Computed values

We ran DFT-HSE06 on Sr3IrO6 (space group P21/c) and found that its theoretical bandgap energy is 2.0 eV.

In the lab, CsGdZnTe3 (Cmcm) shows a band gap of 2.13 eV (single crystal, single-crystal optical absorption). We ran DFT-PBEsol on CsGdZnTe3 (space group Cmcm) and found that its theoretical bandgap energy is 1.0 eV.